| Formula | Symmetry | System | observed | Functional | Remark | Result |
|---|---|---|---|---|---|---|
| intermetallic VMoRh | P4/nmm, No. 129 | - | - | r²SCAN | - | ρλ along the worst axis 27.8 ×10⁻¹⁶ Ω m² |
| Mn2O(PO4) | C2/c, No. 15 | - | - | r2SCAN+U | - | shear modulus μ 64 GPa; Young's modulus E 166 GPa |
| yttrium tantalum oxide YTa3O9 | P21/m, No. 11 | conduction electrons | - | HSE06 with spin–orbit coupling | - | maximum PF/τ at 300 K 9.7 ×10¹⁰ W/(m K² s); maximum PF/τ at 600 K 21 ×10¹⁰ W/(m K² s); maximum PF/τ at 900 K 30 ×10¹⁰ W/(m K² s) |
| ZrMoN | P4/nmm | -1% uniaxial strain along [110] | - | TM | - | N(E) within ~0.2 eV of E_F 0.427 states/eV per atom |
| PbSe | P63mc | - | PbSe (Fm-3m): band gap = 0.27 eV (powder, diffuse reflectance) | HSE | - | calculated VBM–CBM gap 0.38 eV |
| C12H12Cl4N2Pt | P-1 | - | - | rVV10 | doubtful | hole effective mass (harmonic mean over directions) 3.374 mₑ |
| CaMg5Sb4 | P-3m1 | at 300 K | - | r2SCAN+rVV10 | - | lattice component of thermal conductivity (κ_l) 1.8 W/m-K; lattice contribution to thermal conductivity in the isotopically pure limit 1.8 W/m-K; lattice thermal conductivity at a grain size of 100 nm 1.3 W/m-K; lattice heat diffusivity 1.2 mm²/s; constant-volume heat capacity 1.45 MJ/(m³ K); specific-heat-weighted anharmonic phonon linewidth in percent of frequency 3.8 |
| iron chromium chloride Fe2CrCl8 | Cm, No. 8 | - | - | r2SCAN+U+rVV10 | - | number of electrons in occupied 3d states per Fe atom 6.0; Fe 3d-band center vs. VBM (occupied states) -5.12 eV; number of electrons in occupied 3d states per Cr atom 4.5; Cr 3d-band center vs. VBM (occupied states) -3.23 eV; number of electrons in occupied 3p states per Cl atom 5.5; Cl 3p-band center vs. VBM (occupied states) -3.01 eV |
| ordered Sr0.5Ca1.5Ge | Pmc21, No. 26 | p-type transport | - | HSE06 with spin–orbit coupling | - | Seebeck coefficient (1e+18 cm⁻³ doping, 300 K) 471 uV/K; Seebeck coefficient (1e+19 cm⁻³ doping, 300 K) 278 uV/K; Seebeck coefficient (1e+20 cm⁻³ doping, 300 K) 116 uV/K; Seebeck coefficient (1e+21 cm⁻³ doping, 300 K) 35 uV/K |
| hexagonal gallium(III) nitride | - | B atom occupying a Ga lattice site neighboring an Al atom occupying a Ga lattice site | - | r²SCAN | - | (+/0) defect level above the top of the valence band -0.35 eV |
| beta-titanium(IV) hydrogen phosphate | - | - | - | r2SCAN with spin–orbit coupling | - | spin-orbit-induced spin splitting in the valence band 0.00 meV; coefficient α of the SOC-induced valence-band spin splitting 0.00 eV Å; conduction-band spin splitting 0.00 meV; SOC-induced spin-splitting parameter α (conduction band) 0.00 eV Å |
| Ce2O2IBr | P4mm | - | - | r2SCAN+U | - | magnetization M 0.33 μB/atom |
| Ag2Ga2SSe3 | C2 | +1.6% biaxial strain in the (001) plane, other dimensions held | - | HSE | - | lowest optical phonon frequency at Γ (imaginary shown as negative) 34.94 cm^-1 |
| Ca2SnF8 | C2/m | +1.5% shear strain between [010] and [001] | - | vdW-DF | - | strain energy 0.113 meV per atom; shearing stress (τ) 0.176 GPa |
| palladium(II) selenide | P42/mbc, No. 135 | F atom occupying a Se lattice site, at (0.4, 0.9, 0.25), Wyckoff 8g, synthesis conditions most conducive to this defect | - | r2SCAN with HSE06 band edges | further charges may be stable | defect formation energy of the +1 charge state for E_F at the valence band edge -0.24 eV; defect formation energy of the 0 charge state for E_F at the valence band edge 0.66 eV |
| intermetallic Au5Al2Sn2 | P-1, No. 2 | - | - | r²SCAN | - | intensity reflection coefficient at 450 nm 67 %; intensity reflection coefficient at 550 nm 69 %; intensity reflection coefficient at 633 nm 71 %; intensity reflection coefficient at 650 nm 72 % |